Computed values

BaBe2(BO3)F3 in P63; hybrid DFT (HSE06); calculated band gap 8.34 eV
Cs₅SiBiAs₂ in Pnma, (001) surface plane; DFT (r2SCAN); surface formation energy 0.17 J m-2
Ba₃SrIn₂ in Pmc2₁; DFT (r2SCAN); shortest Ba–In distance 3.49 Å; shortest Sr–In distance 3.61 Å
C₄H₁₂Br₆O₄Ta₂ in P1̄, at a pressure of 1 GPa; rVV10; calculated band gap 2.37 eV
Na₂ZnSi₃O₈ in P2₁; hybrid DFT (HSE06); calculated direct gap Eg^dir 5.92 eV; calculated band gap with SOC 5.92 eV
CaV(BO3)2 in P-1; hybrid DFT (HSE06); calculated band gap 2.62 eV
AmMgH₄ in Cmc2₁; hybrid DFT (HSE06); calculated band gap 0.20 eV
GaAlSb₂ in I4̄2d; DFT (r2SCAN); hole effective mass in the Fröhlich model 0.34 m0; Frohlich mass (electron) 0.19 m0
Ag₂GeTe₃ in Cc; r2SCAN+rVV10; EFG tensor eigenvalue Vzz for Ge -5.70 ×10²¹ V/m²; asymmetry parameter of the electric field gradient at Ge 0.88; magnitude of the Ge quadrupole coupling constant 27.0 MHz; position of the highest-frequency peak in the germanium NQR spectrum 4.20 MHz
CsRbSbF₅ in Cmcm; DFT (r2SCAN); c-axis hole mass mh,c 5.6 m0; m*h,b 12 m0; mh* (∥ a) 24 m0
Sc₅ZrIn₄ in P4/mmm; DFT (r2SCAN); EFG tensor eigenvalue Vzz for Zr 1.22 ×10²¹ V/m²; asymmetry parameter of the electric field gradient at Zr 0.00; magnitude of the Zr quadrupole coupling constant 5.20 MHz; position of the highest-frequency peak in the zirconium NQR spectrum 1.56 MHz
alpha-TeO2 in P41212, (001) surface, ending in O over Te, from the bulk band edges; hybrid DFT (HSE06); surface ionization potential 6.67 eV
Cr₂Sn in I4/mmm; hybrid DFT (HSE06); atomic volume 14.0 Å³ per atom
C₁₄H₁₈Cl₄MoN₂ in C2/m; r2SCAN+rVV10; EFG tensor eigenvalue Vzz for N -4.69 ×10²¹ V/m²; asymmetry parameter of the electric field gradient at N 0.11; magnitude of the N quadrupole coupling constant 2.32 MHz; position of the highest-frequency peak in the nitrogen NQR spectrum 1.80 MHz; EFG tensor eigenvalue Vzz for Mo -16.5 ×10²¹ V/m²; asymmetry parameter of the electric field gradient at Mo 0.03
Tl₆SeI₄ in P4/mnc; r2SCAN and r2SCAN+rVV10; static dielectric constant ε0 18.4
CrSiO₃ in Pmma, spin spiral, turn angle 120°; vdW-DF2; largest atomic spin magnetic moment 3.515 Bohr magnetons; energy relative to the ferromagnetically initialized state -94.27 meV per Cr atom
Cu₃VTe₂Se₂ in Cmm2; DFT (r2SCAN); average second-order on-site IFC of Cu atoms 88 N/m; average second-order on-site IFC of V atoms 257 N/m; average second-order on-site IFC of Te atoms 141 N/m; average second-order on-site IFC of Se atoms 150 N/m
C₆H₂₂F₄N₂Sn in P1̄; rVV10; CBM effective mass 0.84 m0
AgTaO3 in R-3c; PBE0; calculated largest Eg near the Fermi energy 4.057 eV; calculated energy gap between occupied and unoccupied states 4.057 eV
Ca₃IrC₄ in C2/m; hybrid DFT (HSE06); wavenumber of the lowest-lying optical phonon at the Brillouin zone centre (negative if imaginary) 93.39 cm^-1
Hf2ZrNi4As4 in Pm, at 600 K; DFT (r2SCAN); frequency at 50% cumulative lattice thermal conductivity for 100 nm grains 57 cm^-1; frequency at 90% cumulative lattice thermal conductivity for 100 nm grains 109 cm^-1
W₃Mo₅ in Im3̄m; r2SCAN+rVV10; D(E) averaged from about 0.4 eV below to about 0.4 eV above EF 0.529 states/eV per atom
Zr3NiAu2Zn3 in P-62m; DFT (r2SCAN); interband contribution to ε2 at 0.5 eV 52; interband contribution to ε2 at 0.75 eV 43; interband contribution to ε2 at 1 eV 29; interband contribution to ε2 at 1.25 eV 31; interband contribution to ε2 at 1.5 eV 31; interband contribution to ε2 at 2 eV 24
EuPdTl₂ in Cmcm; DFT (r2SCAN); atomic volume 24.9 Å³ per atom; vs experiment: volume 24.55 Å³/atom (diffraction)
MgO in Fm-3m, vacancy of O next to a vacancy of O; hybrid DFT (HSE06); net spin magnetic moment ms at defect charge +4 0 Bohr magnetons; net spin magnetic moment ms at defect charge +3 1 Bohr magnetons; net spin magnetic moment ms at defect charge +2 0 Bohr magnetons; net spin magnetic moment ms at defect charge +1 1 Bohr magnetons; net spin magnetic moment ms at defect charge 0 0 Bohr magnetons
CuZnSn in F4̄3m; DFT (r2SCAN); bare Drude plasma energy 8.29 eV; lowest plasmon energy 13.71 eV; αs (opaque sample) 26 %; visible light transmittance of a 10 nm film 17 %; average interband ε₂ between 800 and 2500 nm 18
(NO)(BF₄) in P2₁2₁2₁; r2SCAN+rVV10; calculated band gap 3.47 eV
cristobalite-type BAsO4 in I-4, O vacancy; r2SCAN with HSE06 band edges (remark: further charges may be stable); PL FWHM (300 K, electron capture, initial charge +1) 0.79 eV
amorphous Hf67Ti33 oxide; r2SCAN with HSE06's shift (remark: a learned potential made the glass); calculated Tauc optical gap 4.284 eV; refractive index at 633 nm 2.188
Rh₂In₂Sn in P3̄m1; PET-OMat-S (machine-learned potential); wavenumber of the lowest-lying optical phonon at the Brillouin zone centre (negative if imaginary) 100.1 cm^-1
Ba₄PN in P2/m; r2SCAN+rVV10; crystal density 3.91 g cm⁻³
Au2InSbSe4 in P1; hybrid DFT (HSE06); calculated band gap 1.26 eV